1. molybdenum diphosphide in No. 36: LDA density of states N(E) averaged over approximately E$_{F}$ ± 0.2 eV 0.163 states/eV per atom
2. Ba$_{2}$GaBi$_{2}$ in No. 36: PBEsol ΔE$_{f}$ -0.69 eV per atom
3. LaAu$_{2}$InO$_{4}$ in No. 164: r2SCAN+D3(BJ)-ATM (remark: doubtful) ⟨ε$_{∞}$⟩ 5.374, static refractive index n(0) averaged over directions 2.318
4. MgZrCuZn in No. 216: r2SCAN real part of the dielectric constant at a wavelength of 633 nm -1.9, ε$_{2}$ at 633 nm 16
5. amorphous Ge22Se78: r2SCAN+rVV10 (remark: a learned potential made the glass) mass density 4.185 g/cm³, E 13.141 GPa, mean coordination number 2.440, average bond length 2.375 Å, formation energy per atom -0.116 eV per atom
6. Ba$_{3}$SrNb$_{2}$O$_{9}$ in No. 164: r2SCAN mean atomic volume 15.7 Å³/atom; vs experimental value: Ba3SrNb2O9 (P63/mmc): volume = 16.33 Å³/atom (diffraction)
7. SiBAsO$_{6}$ in No. 1: diffusion Monte Carlo on cohesion (with LDA's fixed nodes) atomisation energy per atom calculated with diffusion QMC 5.65 eV per atom
8. Mg$_{7}$In$_{2}$Al$_{2}$ in No. 12: r2SCAN lightness (L*) 95, redness (a*) 0.00, b* coordinate in CIELAB colour space 0.00, CIELAB chroma C* 0.00
9. Co7Ag in Fm-3m, on the lattice of Co7Cu: PBEsol magnetic moment per atom 1.39 μB/atom
10. Ba$_{2}$Mg$_{5}$Zn$_{5}$ in No. 47: r2SCAN mean Bader effective charge Q$_{B}$ of Ba 1.07 e, mean Bader effective charge Q$_{B}$ of Mg 1.05 e, mean Bader effective charge Q$_{B}$ of Zn -1.48 e
11. Tl$_{2}$Al$_{2}$P$_{2}$SbAs in No. 25, superlattice period 1 + 1: MS2 (remark: doubtful: it includes the strain energy of another functional's geometry) ΔE$_{f}$ -0.10 eV per atom
12. Cs2Rb2KCuSb2 in R-3m: HSE06 calculated E$_{g}$^dir 1.452 eV
13. Al$_{3}$B$_{2}$P$_{3}$As$_{2}$ in No. 160, under biaxial strain of -1.5% in the (0001) plane: HSEsol (remark: without LO-TO splitting) maximum zone-center phonon frequency (no LO-TO splitting) 766 cm^-1
14. K3Ag3As2 in R-3m, holes: HSE06+SOC Seebeck coefficient at 600 K and a carrier concentration of 1e+18 cm⁻³ 615 μV K⁻¹, Seebeck coefficient at 600 K and a carrier concentration of 1e+19 cm⁻³ 420 μV K⁻¹, Seebeck coefficient at 600 K and a carrier concentration of 1e+20 cm⁻³ 247 μV K⁻¹, Seebeck coefficient at 600 K and a carrier concentration of 1e+21 cm⁻³ 136 μV K⁻¹
15. Ca$_{2}$Ni$_{4}$AsP$_{3}$ in No. 115: r2SCAN imaginary part of the interband dielectric function at 3 eV 7.3, imaginary part of the interband dielectric function at 5 eV 9.2
16. MgRuGa in No. 38: r2SCAN (remark: metallic, and in good metals electrons carry most of the heat) B/G 1.87, v$_{l}$ 5.60 km/s, transverse acoustic velocity 3.13 km/s, Debye velocity 3.49 km/s, Debye characteristic temperature 423 K, κ$_{min}$ 1.1 W/(m·K)